{"compound": "K₄(H₆TeO₆)(P₄O₁₂)·2H₂O", "space_group": "C2/c, No. 15", "method": "r²SCAN", "V/N [Å³/atom]": 12.0, "measured": "volume = 12.07 Å³/atom (diffraction)"}
{"compound": "Mg₅Pd₂Ag", "space_group": "Pbam, No. 55", "method": "r²SCAN", "N(E_F) [per eV per atom]": 0.32}
{"compound": "PdP₂O₆", "space_group": "C2/c, No. 15", "method": "r²SCAN", "computed minimum direct energy gap [eV]": 2.19}
{"compound": "amorphous CH (atomic ratio C:H = 78:22, density 2.063 g/cm³)", "method": "r²SCAN+rVV10", "remark": "a learned potential made the glass", "specific heat capacity in the harmonic approximation at 100 K [J/g·K]": 0.155, "specific heat capacity in the harmonic approximation at 150 K [J/g·K]": 0.311, "specific heat capacity in the harmonic approximation at 200 K [J/g·K]": 0.486, "specific heat capacity in the harmonic approximation at 250 K [J/g·K]": 0.667, "specific heat capacity in the harmonic approximation at room temperature [J/g·K]": 0.846, "specific heat capacity in the harmonic approximation at 400 K [J/g·K]": 1.17}
{"compound": "HfZr6Ti2", "space_group": "P6/mmm", "method": "r²SCAN", "principal component of the electric field gradient at the hafnium site [×10²¹ V/m²]": -4.79, "Hf-site field-gradient asymmetry parameter": 0.00, "absolute value of the nuclear quadrupole coupling constant of hafnium [MHz]": 390, "highest nuclear quadrupole resonance frequency of hafnium [MHz]": 83.6, "principal component of the electric field gradient at the zirconium site [×10²¹ V/m²]": -6.21, "Zr-site field-gradient asymmetry parameter": 0.40}
{"compound": "AgTeBr₄", "space_group": "Cccm, No. 66", "method": "r²SCAN+rVV10", "average volume of silver atoms by Bader partitioning [Å3]": 19.8, "average volume of tellurium atoms by Bader partitioning [Å3]": 23.1, "average volume of bromine atoms by Bader partitioning [Å3]": 34.8}
{"compound": "Cd₃HgZn₄Te₈", "space_group": "R3m, No. 160", "method": "GGA-PBEsol", "conduction-band effective mass [m_e]": 0.05}
{"compound": "CaCuBN", "space_group": "P4/nmm, No. 129", "method": "r²SCAN", "Ca 3d partial density of states at the Fermi level per eV per Ca atom": 0.19, "Cu 3d partial density of states at the Fermi level per eV per Cu atom": 0.12, "B 2p partial density of states at the Fermi level per eV per B atom": 0.29, "N 2p partial density of states at the Fermi level per eV per N atom": 0.16}
{"compound": "Ta₄BTe₄", "space_group": "Pbam, No. 55", "method": "r²SCAN+rVV10", "principal component of the electric field gradient at the boron site [×10²¹ V/m²]": 0.92, "B-site field-gradient asymmetry parameter": 0.15, "absolute value of the nuclear quadrupole coupling constant of boron [MHz]": 0.904, "highest nuclear quadrupole resonance frequency of boron [MHz]": 0.454}
{"compound": "SiH", "space_group": "P-3m1", "method": "r²SCAN+rVV10", "formation energy [eV/atom]": 0.05}
{"compound": "Cu₅Au₂Ga", "space_group": "I4/mmm, No. 139", "method": "r²SCAN", "formation energy [eV/atom]": -0.06}
{"compound": "Ba6IrPdAg2", "space_group": "R3", "system": "193Ir Mössbauer spectrum", "method": "r²SCAN", "δ(Ir) relative to metallic Ir [mm/s]": 3.14}
{"compound": "Sr2Mg2ZnHg3Si4", "space_group": "Pm", "method": "PET-OMAD-S (machine-learned potential)", "ΔE relative to the Cm ordered structure (39% unlike pairs) [meV per atom]": -0.531}
{"compound": "CaAu2SnS4", "space_group": "I222", "method": "HSE06+SOC", "thermoelectric power of the undoped crystal parallel to the a axis at 900 K [μV K⁻¹]": -706, "c-axis Seebeck coefficient α_c (undoped, T = 900 K) [μV K⁻¹]": 396}
{"compound": "InGa₂N₃", "space_group": "Imm2, No. 44", "method": "B1WC", "computed energy band gap [eV]": 1.76}
{"compound": "Sc₈CoNi₂(010) slab", "space_group": "C2/m, No. 12", "system": "Sc₈CoNi₂ termination above Sc₈CoNi₂", "method": "r²SCAN", "Co magnetic moment (topmost sites, within atomic spheres) [Bohr magnetons]": 0.12}
{"compound": "Ca₃YAg₄", "space_group": "P4/mmm, No. 123", "method": "r²SCAN", "principal component of the electric field gradient at the yttrium site [×10²¹ V/m²]": 1.27, "Y-site field-gradient asymmetry parameter": 0.00}
{"compound": "V₃NbAl₂N₂", "space_group": "P3m1, No. 156", "method": "PET-MAD-S 1.6 (machine-learned potential)", "V/N [Å³/atom]": 12.2}
{"compound": "IrSbSe₄", "space_group": "C2/m, No. 12", "method": "r²SCAN+rVV10", "in-plane electron effective mass [m_e]": 0.63, "density-of-states mass of conduction electrons [m_e]": 0.97, "conduction band effective density of states N_c at room temperature [cm^-3]": 2.4e+19, "CB1–CB2 separation [eV]": 0.71, "effective mass of holes [m_e]": 0.54, "hole effective mass parallel to the layers [m_e]": 1.7}
{"compound": "SrZn2O3", "space_group": "Immm", "method": "HSE", "computed minimum direct energy gap [eV]": 3.65, "computed band gap including spin-orbit coupling [eV]": 2.99}
{"compound": "SrCa₂Ag", "space_group": "P4mm, No. 99", "method": "GGA-PBEsol", "V/N [Å³/atom]": 34.5}
{"compound": "monoclinic Ni₅Ge₃(100)/cubic GaN(100)", "method": "r²SCAN+rVV10", "shortest film–substrate distance [Å]": 1.90, "potential step due to the interface dipole [eV]": -2.40}
{"compound": "ordered Mg₀.₇₅Zn₀.₂₅O", "space_group": "Pmmm, No. 47", "method": "HSE", "computed energy band gap [eV]": 4.86}
{"compound": "Sc₂Ge₃Te₆", "space_group": "Cm, No. 8", "method": "r²SCAN+rVV10", "lattice parameter a [Å]": 7.056, "unit-cell parameter b [Å]": 4.074, "unit cell dimension c [Å]": 22.05}